First-principles data

Q: What does HSE06 give for tetragonal NdAlGe (I4₁md)?
A: The lattice parameter along the a axis is 4.259 Å and the c-axis lattice parameter is 14.647 Å.
Experiment gives NdAlGe (I41md) a = 4.224, c = 14.624 Å (tetragonal LaPtSi type, 4.8 K, single crystal neutron diffraction).

Task: estimate the r2SCAN+D3(BJ) result for triclinic C₇H₁₁NO₅ (P1̄).
Answer: lattice parameter along the a axis 6.606 Å, unit cell dimension b 7.003 Å, c-axis lattice parameter 9.715 Å, density 1.527 g/cm³, ⟨dNN⟩ 1.093 Å and shortest center-to-vertex distance in the C coordination polyhedron 1.079 Å